| crystal | space group | system | functional | volume [Å³ per atom] | measured |
|---|---|---|---|---|---|
| D019 WCo3 | P63/mmc | -3% biaxial strain in the (10-10) plane | r2SCAN | 10.9 | unstrained WCo3 (P63/mmc): volume 11.69 Å³/atom (diffraction) |
| Ca5Au4In | P4/mmm, no. 123 | - | r2SCAN | 24.4 | - |
| tetradymite-type Bi2SeTe2 | R-3m, no. 166 | - | LDA | 30.9 | - |
| CaLaCuSi3 | Fmmm, no. 69 | - | r2SCAN | 20.8 | - |
| AgTl2AlF6 | Fm-3m, no. 225 | - | HSE06 | 15.9 | - |
| ZrMoSi2C4 | P3m1, no. 156 | P3m1 atomic arrangement with 40% mixed pairs | PBEsol | 12.3 | - |
| K2AgNbS4 | Fddd | - | r²SCAN+rVV10 | 27.4 | volume 27.62 Å³/atom (diffraction) |
| HfSiSe (hafnium silicon selenide) | P4/nmm, no. 129 | - | PBEsol | 17.5 | volume 18.27 Å³/atom (diffraction) |
| Ti5Ga2Te2 | Cmce | - | r2SCAN | 18.3 | - |
| RbIF2 | P63/mmc, no. 194 | - | PBEsol+D3(BJ) | 27.5 | - |
| Sc4BSb2 | I4/mmm, no. 139 | biaxial ε_∥ = -3%, (100) plane | SevenNet-0 (machine-learned potential) | 20.9 | - |
| SiSbTe3 | R-3, no. 148 | - | optB86b-vdW | 32.1 | - |
| CeRhSiH | P4/nmm, no. 129 | - | r2SCAN | 16.0 | - |
| ScPd5As | P4/mmm | - | r2SCAN | 16.0 | - |
| La4MgAl | C2/m | - | r2SCAN | 32.5 | - |
| Ag3SiF8 | C222, no. 21 | - | r2SCAN | 16.3 | - |
| Sr3Ag2Zn2P4 | P-3m1, no. 164 | biaxial ε_∥ = -2.4%, (10-10) plane | PET-OMat-S (machine-learned potential) | 22.0 | - |
| MgHgZn2Te4 | I-42m, no. 121 | - | r2SCAN | 31.5 | - |
| Sc3Au2Al7 | R-3m | - | r2SCAN | 17.8 | - |
| ScZrBi | I4/mmm | - | r2SCAN | 24.3 | - |
| SrZnGa2S5 | Cm, no. 8 | - | r2SCAN | 23.1 | - |
| La2Ir4PdGe3 | P-4m2 | - | r2SCAN | 18.8 | - |
| VRh8 | I4/mmm | at 9 GPa | r²SCAN+SOC | 13.2 | - |
| Pb5As3O9Cl | P63/m, no. 176 | - | r2SCAN | 18.4 | volume 18.03 Å³/atom (298 K, diffraction) |
| Rb2PmHoS4 | P2/m | - | r²SCAN+rVV10 | 27.6 | - |
| ZnSbAs | R3m, no. 160 | - | r²SCAN+rVV10 | 21.6 | - |
| Ru2CuAl3 | Cmmm, no. 65 | external pressure of 2.5 GPa | SOGGA | 12.8 | - |
| MnPd15S16 | I-4, no. 82 | - | r2SCAN | 17.5 | - |
| Rb6Au4F | P4/mnc, no. 128 | - | r2SCAN | 35.5 | - |
| CsKH2I4 | I422 | at 2 GPa | CHGNet 0.3.0 (machine-learned potential) | 34.4 | - |
| In3AlAsSb3 | Amm2 | - | HSE06 | 31.9 | - |
| brannerite-type magnesium metavanadate | C2/m, no. 12 | - | r2SCAN | 11.2 | volume 11.28 Å³/atom (diffraction) |